Calculated properties

- Hg2Cd (P6222, hexagonal): r²SCAN density 11.98 g/cm³, cohesive energy 0.64 eV/atom, states at Fermi level 0.31 per eV per atom
- magnesium phosphide (P-3m1, trigonal): PBEsol+D3(BJ) calculated smallest direct gap 1.799 eV; vs observed: Mg3P2 (Ia-3): band gap 1.6 eV (approximate value)
- NaAsCO (R3m, rhombohedral): GGA-PBEsol hole mass (harmonic mean over directions) 1.433 m_e
- Y3NiPd2Tl3 (P-6, hexagonal): r²SCAN calculated band gap 0.0 eV
- MgOsB4 (Cmmm, orthorhombic): GGA-PBE net magnetic moment 0.0 μB/atom
- CsAlF4 (I-42m): GGA-PBE density 2.65 g/cm³, energy above competing phases 33 meV/atom, cohesive energy 4.78 eV/atom
- AlWC2 (P-6m2, hexagonal): PET-OMat-S (machine-learned potential) bulk modulus 223 GPa
- Pb2CdS3 (P-3m1, trigonal): PET-OMAD-S (machine-learned potential) bulk modulus 62 GPa
- ClF3 (Pnma): r2SCAN+rVV10 density 2.78 g/cm³, energy above competing phases -63 meV/atom, cohesive energy 1.73 eV/atom; vs observed: density 2.53 g/cm³ (solid, 153 K)
- LaPdP (P63/mmc, hexagonal): GGA-PBE volume 21 Å³/atom
- ScBe (Cmcm, orthorhombic): r²SCAN net magnetic moment 0.2 μB/atom
- Rb2CoMnS4 (C2, monoclinic): r²SCAN density 3.22 g/cm³, energy above competing phases -2 meV/atom, cohesive energy 3.68 eV/atom
- copper chromium disulfide (R3m, rhombohedral): revTPSS largest spin moment on one atom 2.873 μB; vs observed: ordered moment 2.37 μB (for Cr, by neutron diffraction)
- KNi3PbS2 (R-3m, rhombohedral): r2SCAN+rVV10 density 5.60 g/cm³, cohesive energy 4.05 eV/atom, states at Fermi level 0.09 per eV per atom
- NiMn2Cr2Se6 (P-3m1, trigonal): r2SCAN+rVV10 formation energy -0.7 eV/atom
- Li3La3HgTl2 (P-62m, hexagonal): r²SCAN density 6.99 g/cm³, energy above competing phases 24 meV/atom, cohesive energy 2.75 eV/atom, states at Fermi level 0.97 per eV per atom
- RbNi3HgS2 (R-3m, rhombohedral): GGA-PBEsol resistivity at 300 K of a square wire 8 nm wide 11.6 μΩ cm
- RbPtBr3 (C2/m): r2SCAN+rVV10 net magnetic moment 0.0 μB/atom
- 3R-molybdenum diselenide (R3m, rhombohedral), two-dimensional structure, 4 ML: r2SCAN+rVV10 cleavage energy 0.4 J/m2
- (0001)-oriented hexagonal sodium bismuthide surface (P63/mmc, hexagonal), 14.4 Å thick film: GGA-PBEsol (remark: doubtful: the gap is so narrow that the bands may be crossed or inverted) calculated smallest direct gap 0.035 eV; vs observed: Na3Bi (monolayer (single triple layer), (001) oriented, P63/mmc): band gap 0.44 eV (monolayer, film, 5 K, scanning tunnelling spectroscopy)
- BaGaSbO (Pmn21, orthorhombic): r²SCAN holes' distance to the next band at their edge 0.53 eV, electrons' least distance to the next band, among the states near their edge 0.00 eV, holes' least distance to the next band, among the states near their edge 0.39 eV, distance from the electrons' edge to the other spin's 0.00 eV, distance from the holes' edge to the other spin's 0.00 eV, mean mass of the heavier carrier 0.30 mₑ
- KAg3S2 (P-3m1, trigonal): r2SCAN+rVV10 volume 26 Å³/atom
- (100)-oriented YCoGe3 surface (I4mm, tetragonal): RPBE adsorption energy of H by RPBE -0.16 eV
- cubic inverse perovskite Ca3GeO, spin-unpolarized: r²SCAN volume 21 Å³/atom; vs observed: Ca3GeO (Pm-3m): volume 21.14 Å³/atom (diffraction)